DFT results

With DFT-r2SCAN, we obtain for V6MnNi (Pm-3) a net magnetization of 0.01 μ_B/atom.
With DFT-r2SCAN, we obtain for ordered Cd<sub>0.2</sub>Zn<sub>0.8</sub>S (P3m1, trigonal) an electron–LO-phonon coupling constant α<sub>e</sub> of 0.615, an electron polaron stabilization energy of 25 meV, a m*<sub>pol</sub> (electron) of 0.26 m₀ and a mean polar LO phonon energy of 41 meV.
With DFT-PBEsol, we obtain for CaFe<sub>2</sub>Al<sub>3</sub> (P4/mmm, tetragonal) (in the CaRu<sub>2</sub>Al<sub>3</sub> lattice) a softest optical mode frequency at q = 0 (negative if unstable) of 126.9 cm-1.
Calculations on B<sub>4</sub>P<sub>3</sub>As (P3m1, trigonal) (under +1.2% shear between [11-20] and [1-100]) with GFN1-xTB (tight binding) yield a ΔE vs. the undeformed cell of 0.783 meV atom⁻¹ and a τ<sub>shear</sub> of 1.706 GPa.
Calculations on Rh4Ni (Immm) with rVV10 yield a density of states within about 0.2 eV of the Fermi energy of 1.540 states/eV per atom.
Calculations on chalcopyrite ZnSiAs<sub>2</sub> (pressure: 1.5 GPa) with GW (G0W0 from r2SCAN) yield a calculated bandgap of 1.64 eV. Measurements on ZnSiAs2 (chalcopyrite, I-42d) at ambient pressure find a band gap of 1.7 eV (298 K).
With r2SCAN+U, we obtain for CoTi2O5 (Cmcm) a calculated bandgap of 2.38 eV.
With DFT-r2SCAN, we obtain for V<sub>4</sub>ZnGeN<sub>2</sub> (P-6m2, hexagonal) a DOS(E<sub>F</sub>) of 0.45 per eV per atom.
Calculations on N on the O site (NO) in Y<sub>4</sub>Si<sub>2</sub>O<sub>7</sub>S<sub>3</sub> (I4<sub>1</sub>/amd, tetragonal) (Wyckoff 8e, x = 0, y = 0.25, z = 0.15) with r2SCAN with HSE06 band edges (remark: further charges may be stable) yield a number of unpaired spins in charge state +1 of 0.00, a number of unpaired spins in charge state 0 of 1 and a number of unpaired spins in charge state -1 of 0.00.
Calculations on Cd<sub>2</sub>Sn<sub>2</sub>As<sub>2</sub>BiSb (C2, monoclinic) (pressure: 1 GPa) with HISS yield a calculated bandgap of 0.28 eV.
With DFT-r2SCAN, we obtain for a film of IrO<sub>2</sub> on Si (110) an interfacial energy σ of -6.11 J/m^2.
With DFT-HSE06, we obtain for Lu(SeO<sub>3</sub>)Cl (Pnma, orthorhombic) an optical permittivity ε<sub>opt</sub> of 3.13, a refractive index of 1.77, a double refraction of 0.090, a below-gap reflectance of 0.077 and a high-frequency polarizability α<sub>∞</sub> of 10.6 Å³ per formula unit.
With rVV10, we obtain for Sn<sub>2</sub>TiS<sub>6</sub> (C2/m, monoclinic) an average volume per atom of 22.5 A^3/atom.
With GW (G0W0 from r2SCAN), we obtain for RbCu<sub>2</sub>VS<sub>4</sub> (Ama2, orthorhombic) a calculated bandgap of 2.02 eV. As measured, RbCu2VS4 (Ama2) has a band gap of 1.45 eV (optical measurement).
Calculations on the cesium rubidium thorium bromide CsRb2ThBr8 (P2/m) with r2SCAN+rVV10 yield a shortest Th–Br bond length of 2.83 Å, a nearest-neighbour spacing d(Br–Br) of 2.96 Å, a shortest Rb–Br bond length of 3.31 Å and a shortest Cs–Br bond length of 3.79 Å.
With DFT-r2SCAN, we obtain for Ca2Rh5Ga4 (Fmmm) an average Bader volume per Ca atom of 14.4 Å3, an average Bader volume per Rh atom of 22.0 Å3 and an average Bader volume per Ga atom of 15.4 Å3.
With DFT-r2SCAN, we obtain for ordered ZnGa<sub>1.5</sub>Al<sub>0.5</sub> (Cmmm, orthorhombic) a mean net atomic charge of Zn from Bader analysis of -0.21 e, a mean net atomic charge of Ga from Bader analysis of -0.11 e and a mean net atomic charge of Al from Bader analysis of 0.75 e.
Calculations on Zr<sub>6</sub>RuIn (R-3, rhombohedral) with DFT-r2SCAN yield a per-atom electron population of the occupied In(5p) states of 2.5 and a band center ε_5p − E<sub>F</sub> of occupied In states of -2.27 eV.
With r2SCAN+rVV10, we obtain for KSrCuI<sub>4</sub> (P2<sub>1</sub>/m, monoclinic) a per-atom electron population of the occupied K(3p) states of 6.0, a band center ε_3p − E<sub>VBM</sub> of occupied K states of -14.04 eV, a per-atom electron population of the occupied Cu(3d) states of 9.9, a band center ε_3d − E<sub>VBM</sub> of occupied Cu states of -0.99 eV, a per-atom electron population of the occupied I(5p) states of 5.6 and a band center ε_5p − E<sub>VBM</sub> of occupied I states of -2.54 eV.
With DFT-r2SCAN, we obtain for TaNiB2 (Pnma) a net magnetization of 0.00 μ_B/atom.
With DFT-r2SCAN, we obtain for Sc3Pd12Bi (P4/mmm) a per-atom electron population of the occupied Sc(3d) states of 1.7, a band center ε_3d − E<sub>F</sub> of occupied Sc states of -2.60 eV, a per-atom electron population of the occupied Pd(4d) states of 9.3, a band center ε_4d − E<sub>F</sub> of occupied Pd states of -2.74 eV, a per-atom electron population of the occupied Bi(6s) states of 1.7 and a band center ε_6s − E<sub>F</sub> of occupied Bi states of -11.32 eV.
With DFT-HSE06, we obtain for Co<sub>3</sub>MnO<sub>8</sub> (R-3m, rhombohedral) a calculated band gap of the monolayer of 2.74 eV.
Calculations on Co<sub>12</sub>Pt<sub>17</sub> (I-43m, cubic) with DFT-r2SCAN yield a Co-3d N(E<sub>F</sub>) per eV per Co atom of 0.88 and a Pt-5d N(E<sub>F</sub>) per eV per Pt atom of 0.44.
Calculations on RbAu<sub>3</sub>S<sub>2</sub> (P-3m1, trigonal) (in the RbAu<sub>3</sub>Se<sub>2</sub> lattice) with DFT-HSE06 yield a calculated bandgap of 2.96 eV.